Mn3O4 (I41/amd), at 600 K
functional: r2SCAN+U
a-axis lattice thermal conductivity: 7.6 W/m·K
lattice thermal conductivity along the b axis: 7.6 W/m·K
lattice thermal conductivity κl in the c direction: 4.0 W/m·K

Sr4BiAsO (I4mm), at T = 600 K
functional: r2SCAN+rVV10
a-axis lattice thermal conductivity: 1.1 W/m·K
lattice thermal conductivity along the b axis: 1.1 W/m·K
lattice thermal conductivity κl in the c direction: 0.80 W/m·K

Sr2FeTaO6 (P21/c), at 300 K
functional: r2SCAN+U
lattice thermal conductivity: 3.3 W/m·K
lattice thermal conductivity κ_pure of isotopically pure material: 3.3 W/m·K
lattice thermal conductivity κL for 100 nm grains: 2.9 W/m·K
lattice contribution to the thermal diffusivity: 1.2 mm²/s
constant-volume heat capacity: 2.67 MJ/(m³ K)
specific-heat-weighted anharmonic phonon linewidth in percent of frequency: 3.3

beta-TiCu3, at T = 600 K
functional: DFT (r2SCAN)
remark: metallic, and in good metals electrons carry most of the heat; by r2SCAN, their part is 26 W/(m K) at 300 K; the lattice part leaves out scattering by electrons, so may be too high
lattice thermal conductivity: 3.0 W/m·K
lattice thermal conductivity κ_pure of isotopically pure material: 3.0 W/m·K
lattice thermal conductivity κL for 100 nm grains: 2.6 W/m·K
lattice contribution to the thermal diffusivity: 0.92 mm²/s
constant-volume heat capacity: 3.23 MJ/(m³ K)
specific-heat-weighted anharmonic phonon linewidth in percent of frequency: 3.4

SrGe2B2O8 (Pnma), at T = 300 K
functional: DFT (r2SCAN)
a-axis lattice thermal conductivity: 3.6 W/m·K
lattice thermal conductivity along the b axis: 3.3 W/m·K
lattice thermal conductivity κl in the c direction: 2.4 W/m·K

CuSi2P3 (Imm2), at T = 600 K
functional: DFT (r2SCAN)
a-axis lattice thermal conductivity: 16 W/m·K
lattice thermal conductivity along the b axis: 12 W/m·K
lattice thermal conductivity κl in the c direction: 10 W/m·K

Sr2YCu2AlO7 (Ima2), at T = 300 K
functional: DFT (r2SCAN)
a-axis lattice thermal conductivity: 1.7 W/m·K
lattice thermal conductivity along the b axis: 3.1 W/m·K
lattice thermal conductivity κl in the c direction: 3.9 W/m·K

BiGeSbO6 (P-31c), at T = 600 K
functional: DFT (r2SCAN)
lattice thermal conductivity: 3.3 W/m·K
lattice thermal conductivity κ_pure of isotopically pure material: 3.3 W/m·K
lattice thermal conductivity κL for 100 nm grains: 2.9 W/m·K
lattice contribution to the thermal diffusivity: 1.1 mm²/s
constant-volume heat capacity: 2.99 MJ/(m³ K)
specific-heat-weighted anharmonic phonon linewidth in percent of frequency: 3.1

In2Se5 (Cc), at T = 300 K
functional: r2SCAN+rVV10
lattice thermal conductivity: 1.0 W/m·K
lattice thermal conductivity κ_pure of isotopically pure material: 1.0 W/m·K
lattice thermal conductivity κL for 100 nm grains: 0.84 W/m·K
lattice contribution to the thermal diffusivity: 0.72 mm²/s
constant-volume heat capacity: 1.43 MJ/(m³ K)
specific-heat-weighted anharmonic phonon linewidth in percent of frequency: 2.4

BaNi2V2O8 (barium nickel vanadate) (R-3), at T = 600 K
functional: r2SCAN+U
lattice thermal conductivity: 2.0 W/m·K
lattice thermal conductivity κ_pure of isotopically pure material: 2.0 W/m·K
lattice thermal conductivity κL for 100 nm grains: 1.8 W/m·K
lattice contribution to the thermal diffusivity: 0.67 mm²/s
constant-volume heat capacity: 2.99 MJ/(m³ K)
specific-heat-weighted anharmonic phonon linewidth in percent of frequency: 5.3

AlTe (aluminum monotelluride) (C2/m), at T = 300 K
functional: r2SCAN+rVV10
a-axis lattice thermal conductivity: 2.0 W/m·K
lattice thermal conductivity along the b axis: 12 W/m·K
lattice thermal conductivity κl in the c direction: 2.5 W/m·K

BaAl2Te2Se2 (Cccm), at T = 600 K
functional: r2SCAN+rVV10
a-axis lattice thermal conductivity: 1.2 W/m·K
lattice thermal conductivity along the b axis: 0.57 W/m·K
lattice thermal conductivity κl in the c direction: 0.55 W/m·K

Nb4SiTe4 (Pbam), at T = 600 K
functional: r2SCAN+rVV10
remark: metallic, and in good metals electrons carry most of the heat; the lattice part leaves out scattering by electrons, so may be too high
a-axis lattice thermal conductivity: 0.66 W/m·K
lattice thermal conductivity along the b axis: 0.69 W/m·K
lattice thermal conductivity κl in the c direction: 9.8 W/m·K

Ba2SeF2 (I4/mmm), at 300 K
functional: r2SCAN+rVV10
lattice thermal conductivity: 4.1 W/m·K
lattice thermal conductivity κ_pure of isotopically pure material: 4.2 W/m·K
lattice thermal conductivity κL for 100 nm grains: 3.0 W/m·K
lattice contribution to the thermal diffusivity: 2.5 mm²/s
constant-volume heat capacity: 1.63 MJ/(m³ K)
specific-heat-weighted anharmonic phonon linewidth in percent of frequency: 1.9

double perovskite NaGdMgWO6, at T = 300 K
functional: DFT (r2SCAN)
a-axis lattice thermal conductivity: 4.1 W/m·K
lattice thermal conductivity along the b axis: 4.2 W/m·K
lattice thermal conductivity κl in the c direction: 3.6 W/m·K

GaGeMoO6 (P4_2nm), at T = 300 K
functional: r2SCAN+U
a-axis lattice thermal conductivity: 16 W/m·K
lattice thermal conductivity along the b axis: 16 W/m·K
lattice thermal conductivity κl in the c direction: 17 W/m·K

LaY3Se6 (P2_1/m), at T = 600 K
functional: r2SCAN+rVV10
lattice thermal conductivity: 1.4 W/m·K
lattice thermal conductivity κ_pure of isotopically pure material: 1.4 W/m·K
lattice thermal conductivity κL for 100 nm grains: 1.2 W/m·K
lattice contribution to the thermal diffusivity: 0.93 mm²/s
constant-volume heat capacity: 1.52 MJ/(m³ K)
specific-heat-weighted anharmonic phonon linewidth in percent of frequency: 2.7

Sm2SiO4Se (Pbcm), at 600 K
functional: DFT (r2SCAN)
lattice thermal conductivity: 1.6 W/m·K
lattice thermal conductivity κ_pure of isotopically pure material: 1.6 W/m·K
lattice thermal conductivity κL for 100 nm grains: 1.4 W/m·K
lattice contribution to the thermal diffusivity: 0.61 mm²/s
constant-volume heat capacity: 2.55 MJ/(m³ K)
specific-heat-weighted anharmonic phonon linewidth in percent of frequency: 3.4

α-PtO2 (P-3m1), at 600 K
functional: r2SCAN+rVV10
lattice thermal conductivity: 120 W/m·K
lattice thermal conductivity κ_pure of isotopically pure material: 120 W/m·K
lattice thermal conductivity κL for 100 nm grains: 52 W/m·K
lattice contribution to the thermal diffusivity: 36 mm²/s
constant-volume heat capacity: 3.30 MJ/(m³ K)
specific-heat-weighted anharmonic phonon linewidth in percent of frequency: 0.45

monoclinic chromium trichloride, at T = 600 K
functional: r2SCAN+U+rVV10
a-axis lattice thermal conductivity: 5.5 W/m·K
lattice thermal conductivity along the b axis: 5.2 W/m·K
lattice thermal conductivity κl in the c direction: 1.2 W/m·K

AgCrTiS4 (I212121), at 300 K
functional: DFT (r2SCAN)
a-axis lattice thermal conductivity: 2.5 W/m·K
lattice thermal conductivity along the b axis: 2.4 W/m·K
lattice thermal conductivity κl in the c direction: 2.0 W/m·K

MgBeSn2As4 (I-4), at T = 600 K
functional: r2SCAN+rVV10
lattice thermal conductivity: 7.1 W/m·K
lattice thermal conductivity κ_pure of isotopically pure material: 7.2 W/m·K
lattice thermal conductivity κL for 100 nm grains: 3.5 W/m·K
lattice contribution to the thermal diffusivity: 4.3 mm²/s
constant-volume heat capacity: 1.64 MJ/(m³ K)
specific-heat-weighted anharmonic phonon linewidth in percent of frequency: 1.8

BaGa2GeS6 (BGGS) (P1), at T = 300 K
functional: DFT (r2SCAN)
a-axis lattice thermal conductivity: 0.93 W/m·K
lattice thermal conductivity along the b axis: 0.95 W/m·K
lattice thermal conductivity κl in the c direction: 0.90 W/m·K
observed: BaGa2GeS6 (R3): thermal conductivity 0.91 W/(m K) (in the basal plane, 298 K), thermal conductivity 1.1 W/(m K) (along c, 298 K)

SrMg2V2O8 (I4_1cd), at T = 300 K
functional: DFT (r2SCAN)
a-axis lattice thermal conductivity: 1.5 W/m·K
lattice thermal conductivity along the b axis: 1.5 W/m·K
lattice thermal conductivity κl in the c direction: 2.3 W/m·K